Crystal; Symmetry; Case; experimental value; Functional; Remark; Result
U₂O₂Se; P3̄m1; -; -; r2SCAN; -; abs(m_spin) on U (SOC) 1.98 μ_B
C₆O₃N₆; P2₁; -; -; HSE06; -; computed smallest direct gap 3.91 eV
Cu₂HgSiSTe₂Se; Cm; [001], [010] shear strain component = +1.2%; -; HSE06; -; "computed smallest valence-to-conduction band gap at the same k-point 1.133 eV; ΔE vs. the undeformed cell 0.303 meV/atom; shear stress τ 0.329 GPa"
Mg11Ni4Sn9; Cmmm; -; -; r2SCAN; -; E_form -0.1 eV atom⁻¹
perovskite CrPuO₃; -; -; density 9.727 g/cm³ (perovskite, from unit-cell volume); r2SCAN; -; "E_hull 0.0 meV/atom; E_coh per atom 6.05 eV atom⁻¹; density 10.02 g/cm³; ΔH_f (incl. SOC) -2.974 eV atom⁻¹"
Bi(SO₄)F; Pnma; -; -; r2SCAN; -; cell volume per atom 14 Å^3/atom
SrSnS3; Pnma; -; -; r2SCAN; without LO-TO splitting; maximum zone-center phonon frequency (no LO-TO splitting) 339 cm^-1
Pb₃TaTi₂O₉; P3̄m1; -; -; r2SCAN; -; "cell parameter a 5.631 angstrom; c-axis lattice parameter 6.916 angstrom; density 9.113 g/cm³; average nearest-neighbor distance ⟨d_NN⟩ 2.140 angstrom"
cubic perovskite CsHgF₃ (100) surface; -; top layer a half layer of CsF, then HgF₂, from the bulk band edges; -; r2SCAN; -; CBM depth below vacuum 4.2 eV
Ti₁₀Sn₃Bi₃; P6̄2m; -; -; r2SCAN; -; "Ti 3d electron count per atom (filled states) 3.0; mean energy of the filled titanium 3d states measured from the Fermi level -1.42 eV; Sn 5s electron count per atom (filled states) 1.4; mean energy of the filled tin 5s states measured from the Fermi level -8.16 eV; Sn 5p electron count per atom (filled states) 3.2; mean energy of the filled tin 5p states measured from the Fermi level -3.05 eV"
C₂₀H₁₀F₂N₂O₂; P1̄; -; -; r2SCAN+rVV10; -; "elastic constant C44 11.5 GPa; elastic constant C55 6.6 GPa; elastic constant C66 3.7 GPa; elastic constant C14 -0.5 GPa; elastic constant C15 2.4 GPa; elastic constant C16 0.4 GPa"
SrNi(CN)4·5H2O; C2/m; -; -; r2SCAN+rVV10; -; "effective mass of electrons at an angle of 3° to the crystallographic c axis 0.45 m_e; m_n* at 3° to the bc-plane normal 1.3 m_e"
Ba₃SrCa₂Te₆ (100) surface; C2/m; top layer Te, then BaCaTe; -; r2SCAN+rVV10; -; E_surf 0.4 J/m2
Tb₂Fe₂Si₂C; C2/m; -; -; r2SCAN; 4f moments left out; "relative change in magnetic moment per unit volumetric strain, (dM/M)/(dV/V) 3.44; modulus of hydrostatic compression 106 GPa"
YRhTe; F4̄3m; -; -; r2SCAN; -; "E_hull 0.0 meV/atom; E_coh per atom 5.19 eV atom⁻¹; density 7.72 g/cm³; ΔH_f (incl. SOC) -1.235 eV atom⁻¹"
Ba₄PtCu₃; Pmm2; -; -; r2SCAN; -; "smallest copper–copper separation d_min 2.53 angstrom; d_NN(Pt–Cu) 2.63 angstrom; d_NN(Ba–Cu) 3.22 angstrom; d_NN(Ba–Pt) 3.27 angstrom"
BaVMo₂O₈; P3̄m1; -; -; r2SCAN+U; -; "modulus of elasticity in shear 23.9 GPa; tensile modulus 63.6 GPa; Poisson's ratio σ 0.33; density 4.16 g/cm³; modulus of hydrostatic compression 60.8 GPa; universal anisotropy 0.61"
Ca₂NH (dicalcium nitride hydride); Fd3̄m; 600 K; -; r2SCAN; -; "median mean free path Λ of thermal energy carriers 26 nm; median group velocity of heat-carrying phonons 3.8 km/s; median τ of heat-carrying phonons 5.3 ps"
Ca₆Co(CN₂)₂N₃; P2₁2₁2; -; -; r2SCAN shifted to the HSE06 gap; -; "computed E_onset − E_g 0.00 eV; direct absorption onset at α = 10 μm⁻¹ 2.43 eV; linear absorption coefficient (direct transitions, 589 nm) 0.00 per μm; maximum theoretical PV efficiency for a 0.5-micrometer-thick absorber (direct absorption only) 15.4 %"
CrSiSe3; R-3; -; -; r2SCAN+rVV10; -; computed VBM–CBM gap 1.1 eV
GeSi5; C2/m; -; -; r2SCAN; -; "density 2.871 g/cm³; average nearest-neighbor distance ⟨d_NN⟩ 2.361 angstrom; cell parameter a 16.88 angstrom; lattice constant b 3.874 angstrom; c-axis lattice parameter 7.746 angstrom; β (conventional cell) 103.3 °"
NbIr₂; Fd3̄m; -; -; LDA; -; cell volume per atom 16 Å^3/atom
Hf₃₃.₃₃O₆₆.₆₇ glass; -; Ti substituting for Hf (Ti_Hf), arithmetic mean over sites; -; HSE06; "this method failed its lab check; a learned potential made the glass"; effective U for charge state -1 1.36 eV
Cu₆As₄S₉; P1; -; volume 18.98 Å³/atom (diffraction); r2SCAN; -; cell volume per atom 19 Å^3/atom
La₄NiGa; C2/c; -; -; r2SCAN; -; ρλ figure of merit along the worst transport axis 30.8 ×10⁻¹⁶ Ω m²
Ba5V3O12F; P63/m; O on F's site; -; r2SCAN with HSE06 band edges; -; emission linewidth at 300 K for electron capture by the 0 charge state 0.61 eV
wurtzite zinc monoxide; -; F–H complex (F_O–Hᵢ); -; HSE06; -; total magnetic moment in charge state 0 0 μ_B
SiGe; P4̄m2; Bi substituting for Ge (Bi_Ge) (next to 4 Si), substituted fraction x = 1/32; Si0.5Ge0.5 (alloy, amorphous): optical gap 1.43 eV (film, hydrogenated a-Si,Ge:H, about 50 at.% Ge, magnetron sputtered, Tauc plot); HSE06; -; "computed widest DOS gap near the Fermi level E_F 0.710 eV; computed HOMO-LUMO gap 0.000 eV"
BaAu₂F₁₂; P4̄m2; -; -; r2SCAN; -; "refractive index n_⊥ for polarisation normal to c 1.572; refractive index for light polarized along the c axis 1.574"
Sc4ZrIr5; P4/mmm; -; -; r2SCAN; -; "R(450 nm) 36 %; R(550 nm) 50 %; R(633 nm) 61 %; R(650 nm) 63 %"
K₂TlPO₄; I4̄2m; -; -; HSE06; -; frequency of the lowest Γ-point optical mode (negative values denote imaginary frequencies) -75.28 cm^-1
ScPdIn₂; P4/mmm; -; -; PBEsol; doubtful; density of states within about 0.2 eV of the Fermi energy 0.702 states/eV per atom